First-principles data

| compound | symmetry | system | theory | remark | result | experiment |
|---|---|---|---|---|---|---|
| NiSbO4 | Imma, no. 74 | - | r2SCAN+U | - | magnetisation 0.16 T | - |
| CoO2 | C2/m, no. 12 | - | r2SCAN+U+rVV10 | - | hole mass (at 2° from c) 1.6 m_e; hole mass (along b) 2.3 m_e; hole mass (at 2° from the normal to the bc plane) 2.5 m_e | - |
| NiRhGa2 | P4/mmm, no. 123 | - | r²SCAN | - | plasma frequency 5.05 eV; rms Fermi velocity 5.09 ×10⁵ m/s; resistivity times mean free path 11.6 ×10⁻¹⁶ Ω m²; lowest plasma frequency 4.47 eV; highest plasma frequency 5.32 eV; resistivity times mean free path along best axis 10.9 ×10⁻¹⁶ Ω m² | - |
| Zr2PtAuAl2 | P-6m2, no. 187 | - | r²SCAN | - | magnetisation 0.12 T; spin polarisation at Fermi level -4 % | - |
| a-GeSbTeSe (atomic ratio Ge:Sb:Te:Se = 44:20:30:6) | - | - | r2SCAN+rVV10 | a learned potential made the glass | density 5.53 g/cm³ | - |
| Hf2GaC | R3m, no. 160 | - | GGA-PBEsol | - | elastic constant C13 70.47 GPa; elastic constant C33 270.9 GPa; elastic constant C44 90.71 GPa; Poisson's ratio (Hill average) 0.215; longitudinal speed of sound in a polycrystal 4.984 km/s; transverse speed of sound in a polycrystal 3.003 km/s | - |
| K2Li2TiSe4 | C222, no. 21 | +0.75% shear, axes [100] and [001] | vdW-DF | - | theoretical smallest direct gap 1.716 eV | - |
| La2GaAlN4 | I-4, no. 82 | (310) surface | r²SCAN | - | surface energy 1.3 J/m2 | - |
| V3O5F | Pmn2_1, no. 31 | - | r2SCAN+U and HSE06 | - | strongest infrared line 516 cm-1; strongest infrared line's intensity 1609 km/mol; total infrared intensity 12199 km/mol; highest polar longitudinal frequency 827 cm-1 | - |
| Sc17Mo3TcO35F | P1 | - | HSE | - | theoretical band gap 1.7 eV | - |
| Co4Zn9 | I-43m, no. 217 | - | r²SCAN | - | states at the Fermi level 0.38 per eV per atom | - |
| Zr3PdPt2Zn2In | Amm2, no. 38 | - | r²SCAN | - | states at Fermi level with spin-orbit coupling 0.56 per eV per atom | - |
| pyrochlore Mn2In2O7 | - | (110) surface, outermost layer half a layer of MnIn, subsurface 2 O, from the bulk band edges | r2SCAN+U | - | surface ionization energy 6.2 eV | - |
| Sr2PtCu3 | Pmm2, no. 25 | - | r²SCAN | metallic, and in good metals electrons carry most of the heat | bulk over shear modulus 2.21; longitudinal sound speed 3.72 km/s; transverse sound speed 1.98 km/s; mean sound speed 2.21 km/s; Debye temperature 234 K; minimum lattice thermal conductivity 0.54 W/(m K) | - |
| In7Sn2 | P-31m, no. 162 | - | r2SCAN-L | - | density of states within about 0.2 eV of the Fermi level 0.561 states/eV per atom | - |
| SmAg2In | Fm-3m | - | r²SCAN | - | nearest neighbours (Ag–In) 3.04 Å; nearest neighbours (Sm–Ag) 3.04 Å | - |
| Cu2CdGeTe3S | Cm, no. 8 | hydrogen at an interstitial site | r2SCAN+rVV10 with HSE06 band edges | further charges may be stable | transition level above valence band (+1/-1) 0.72 eV; transition level below conduction band (+1/-1) 0.04 eV | - |
| AgZn2BO4 | I-42m, no. 121 | T = 300 K | r²SCAN | - | frequency below which heat is carried in 100 nm grains (50%) 79 cm-1; frequency below which heat is carried in 100 nm grains (90%) 204 cm-1 | - |
| SrTiN2 | I-42d | - | optB88-vdW | - | hole mass (harmonic mean over directions) 1.356 m_e; shear modulus (Hill average) 24.37 GPa; Young's modulus (Hill average) 67.63 GPa; elastic constant C11 224.8 GPa; elastic constant C12 68.56 GPa; elastic constant C13 83.05 GPa | - |
| rock-salt LaBi | - | - | r²SCAN | - | work of adhesion to MgO(001) by r2SCAN 0.26 J/m²; energy of the interface with MgO(001) by r2SCAN 1.34 J/m²; wetting ratio with MgO(001) by r2SCAN 0.26 | - |
| CdGaSbSe | R3m, no. 160 | lithium substituting for cadmium, in the growth regime where the defect forms most readily | r2SCAN+rVV10 with HSE06 band edges | - | formation energy with Fermi level in mid gap 0.33 eV | - |
| In3SeS3 | I-43m, no. 217 | (110) surface, outermost layer half a layer of In2Se2S2, subsurface In3SeS3 | r²SCAN | - | work function 4.4 eV | - |
| ScZr2Co3 | P-3m1, no. 164 | - | r²SCAN | - | log moment slope with log volume 1.55; hydrostatic bulk modulus 126 GPa | - |
| MgHgZn2S4 | I-42m, no. 121 | aluminum at an interstitial site | a hydrogen-like model (on r2SCAN's band mass) | a hydrogen-like estimate | defect's donor level, below the conduction-band bottom 0.03 eV | - |
| GeVO4 | Cmmm, no. 65 | - | r2SCAN+U | - | energy of formation -2.2 eV/atom | - |
| Ca3AuN | Pm-3m, no. 221 | - | SOGGA | - | volume 22 Å³/atom | volume = 22.42 Å³/atom (diffraction) |
| SnPt3S8 | P-3m1, no. 164 | - | rVV10 | - | lowest optical phonon at the zone centre (negative if imaginary) 23.69 cm⁻¹ | - |
| Ni6Pd2Pt | P4_2/mnm, no. 136 | - | r²SCAN | - | mean Bader basin volume (Ni) 10.7 Å³; mean Bader basin volume (Pd) 14.6 Å³; mean Bader basin volume (Pt) 16.8 Å³ | - |
| YIrSb | Pnma, no. 62 | - | r²SCAN | - | field gradient Vzz (Y) 0.61 ×10²¹ V/m²; field gradient Vzz (Sb) 7.40 ×10²¹ V/m²; field gradient's asymmetry (Sb) 0.32; quadrupole coupling size (Sb) 97.2 MHz; highest NQR line (Sb) 28.6 MHz | - |
| Rb2Li2CeS4 | C2/m, no. 12 | - | HSE | - | theoretical least direct gap 2.47 eV; theoretical band gap with spin-orbit coupling 2.11 eV; theoretical least direct gap with spin-orbit coupling 2.34 eV | - |
| cotunnite-type PbBr2 | Pnma, no. 62 | - | r2SCAN+rVV10, corrected for spin-orbit coupling | - | energy of formation -1.0 eV/atom | formation enthalpy = -278.7 kJ/mol (orthorhombic, 298 K) |
| zinc-blende GaAs | - | defect pair of oxygen substituting for arsenic and a vacancy on the gallium sublattice | HSE | v_Ga can rearrange into a lower defect | binding energy (positive if they attract) (Fermi level at the valence band's top) 1.32 eV; binding energy (positive if they attract) (Fermi level at mid-gap) 1.99 eV; binding energy (positive if they attract) (between neutral defects) 2.36 eV | - |